Calculated properties

According to r2SCAN, Sr2NdCu2NbO8 in I4/mcm has a shear modulus μ of 79.1 GPa, a Young's modulus (Y) of 201 GPa, a Poisson's ratio of 0.27, a volumetric mass density of 6.29 g/cm³, a bulk modulus of 141 GPa and an AU of 0.34. At the HSE06 with spin–orbit coupling level, CB electrons in RuGa3 in P42/mnm shows a maximum power factor per unit relaxation time (PF/τ) at room temperature of 8.2 ×10¹⁰ W/(m K² s), a maximum power factor per unit relaxation time (PF/τ) at 600 K of 22 ×10¹⁰ W/(m K² s) and a maximum power factor per unit relaxation time (PF/τ) at 900 K of 33 ×10¹⁰ W/(m K² s). At the r2SCAN level, ScHf2B6 in P6/mmm shows a N(EF) of 0.15 per eV per atom. At the r2SCAN level, Ba3Pd4Al2 in C2/m shows a barium 5d density of states at the Fermi energy per eV per barium atom of 0.59, a palladium 4d density of states at the Fermi energy per eV per palladium atom of 0.16 and an aluminum 3p density of states at the Fermi energy per eV per aluminum atom of 0.64. According to CHGNet 0.3.0 (machine-learned potential), germanium disulfide in P3121 ((0001) plane strained biaxially by +1.5%) has a V/N of 24 Å3/atom. In experiments on unstrained GeS2 (I-42d), the volume is 22.88 Å³/atom (diffraction). According to HSE06 with spin–orbit coupling, the Al0.8125Ga0.1875As0.125Sb0.875–GaSb heterointerface on GaSb(001) has a conduction band offset Ec(GaSb) − Ec(Al0.8125Ga0.1875As0.125Sb0.875) of -0.419 eV, a valence band offset Ev(Al0.8125Ga0.1875As0.125Sb0.875) − Ev(GaSb) of -0.417 eV, a calculated band gap Eg of Al0.8125Ga0.1875As0.125Sb0.875 of 1.425 eV and a calculated band gap Eg of GaSb of 0.589 eV. According to HSE06, NaCoZrSe3 in P21/m has a calculated lowest direct bandgap of 1.12 eV. At the r2SCAN level, Sr3Mg4Ge4 in Immm shows a second-order elastic constant C11 of 98.8 GPa, a second-order elastic constant C12 of 35.2 GPa, a second-order elastic constant C13 of 16.0 GPa, a second-order elastic constant C22 of 83.1 GPa, a second-order elastic constant C23 of 16.9 GPa and a second-order elastic constant C33 of 119 GPa. At the a dielectric-dependent hybrid with spin–orbit coupling level, the LaSc0.75Lu0.25O3–Ba0.5Pb0.5SnO3 heterointerface on BaSnO3(001) shows a valence band offset Ev(LaSc0.75Lu0.25O3) − Ev(Ba0.5Pb0.5SnO3) of 0.364 eV, a calculated band gap Eg of LaSc0.75Lu0.25O3 of 5.999 eV and a calculated band gap Eg of Ba0.5Pb0.5SnO3 of 2.958 eV. At the r²SCAN+rVV10 level, CdI2-type MgI2 in P-3m1 (at 300 K) shows a κ-weighted median phonon group velocity for transport along the most conductive direction of 1.4 km s⁻¹ and a median τph (heat carriers, highest-κ direction) of 9.5 ps. At the r2SCAN level, Pd3Sn2Se2 in R-3m shows a heat of formation of -0.4 eV per atom. At the LDA level, Cr3Si-type Ti3Pt (under 1.5 GPa) shows a density of electronic states g(E) within roughly 0.2 eV on either side of the Fermi level of 1.172 states/eV per atom. At the TM level, Pt5InGa in P4/mmm shows a V/N of 16 Å3/atom. According to MACE-MPA-0 (machine-learned potential), SrNiSn2Ge in I4mm has a lowest q = 0 optical phonon frequency ν_opt (minus sign if imaginary) of 81.03 cm^-1. At the r²SCAN with HSE06 band edges level, the N vacancy in β-lithium boron nitride (4e Wyckoff site, (x, y, z) = (0.49, 0.2, 0.13)) (remark: further charges may be stable) shows a trap level Et − Ev (+/0) of 3.52 eV, a donor ionization energy (+/0) of 1.19 eV, an acceptor ionization energy (0/-) of 4.23 eV, a trap depth Ec − Et (0/-) of 0.47 eV, a trap level Et − Ev (-/2-) of 4.69 eV and a trap depth Ec − Et (-/2-) of 0.01 eV. According to r2SCAN, the (101) surface plane of AlGe3C3N in Pm (remark: may be polar) has a surface energy of 2.3 J m⁻².